Values from experiment

TaClF8 (Pcca, 40 atoms per cell, diffraction) was studied experimentally, and its unit cell volume equals 619.2 Å³.
BiClO (P4/nmm, Z = 2, single crystal, single-crystal X-ray diffraction) was studied experimentally, and its unit cell volume equals 111.1 Å³.
As measured, Cu3SbSe3 (Pnma, 28 atoms per cell, powder, X-ray diffraction) is found to have a unit cell volume of 578.4 Å³.
As measured, KH3C4O4 (Pbcm, 48 atoms per cell, 25 K, diffraction) is found to have a unit cell volume of 552.7 Å³.